First-principles data

CaGeP2S6 (R3, no. 146) was studied in HSE, where its theoretical band gap equals 2.37 eV.
Cs2NiSnCl6 (Fm-3m) was studied in r²SCAN+rVV10, where its maximum atomic magnetic moment μ_max equals 1.52 Bohr magnetons, its Js equals 0.00 T and its energy gain of the FM state over the most stable alternative spin configuration equals -53.8 meV per magnetic atom.
Within r²SCAN, hexagonal close-packed lutetium (+1% biaxial strain parallel to (0001)) is found to have a volume per atom of 29.4 Å³ per atom. When unstrained Lu (P63/mmc) is measured, the volume is 29.50 Å³/atom (diffraction).
Within HSE (33% exact exchange) defect energies in mass action, SnS grown in a hydrogen ambient (10^−4 bar, 350 °C, anion share 1) with Na at a doping level of 10^18.1 cm⁻³ and given a post-growth anneal at 350 °C (remark: hydrogen from H2 or its compound with the anion, whichever gives it the lower chemical potential) is found to have a log₁₀ of the free-hole density nh in cm⁻³ of 18.49, a log10 concentration at the solubility limit (at./cm³) of 19.25 and a supersaturation expressed as a chemical potential difference of -0.242 eV.
V3RhH (P4_2/mmc, no. 131) was studied in LDA, where its enthalpy of formation equals -0.31 eV/atom.
Within r²SCAN, LiBeP (P4/nmm, no. 129) (temperature: 600, doping: 20) is found to have a ratio of best-axis to polycrystalline power factor (p-type) of 1.18.
TiSiC2 (P3m1) (+2% uniaxial strain along [1-100]) was studied in GGA-PBE, where its volume per atom equals 12.0 Å³ per atom.
Within VASP (PBEsol with hybrid band edges), GaSb (dopant: Be, doping density: 10^20.4/cm³, growth: 700 °C at anion share 0.5) is found to have a log₁₀ of the free-hole density nh in cm⁻³ of 20.40, an acceptor level EA of 0.0101 eV and a supersaturation expressed as a chemical potential difference of 0.288 eV.
Within LDA, PbSi2Ge3 (Imm2, no. 44) is found to have a density of states within about 0.4 eV of the Fermi energy of 0.062 states/eV per atom, a shear modulus (VRH average) of 48.31 GPa, a Young's modulus E in the Hill approximation of 117.9 GPa, a highest zone-center phonon frequency of the computed cell of 402.4 cm-1, a ν (Hill average) of 0.220 and an aggregate compressional wave velocity VP of 4.823 km s⁻¹.
Within revPBE, NaNGeO (R3m, no. 160) is found to have a reciprocal of the direction-averaged inverse hole effective mass of 1.635 m_0.
rutile germanium dioxide (P4_2/mnm, no. 136) (-1.5% biaxial strain parallel to (001)) was studied in GGA-PBEsol, where its theoretical minimum vertical band gap equals 1.770 eV. When unstrained GeO2 (rutile, P42/mnm) is measured, the band gap is 4.68 eV (10 K, optical absorption).
NbMoGe2Si2 (F222, no. 22) (-0.75% uniaxial strain parallel to [100]) was studied in r²SCAN, where its density of states within about 0.2 eV of the Fermi energy equals 0.418 states/eV per atom, its ΔE vs. the undeformed cell equals 0.872 meV/atom and its axial stress under uniaxial loading (tensile positive) equals -2.456 GPa.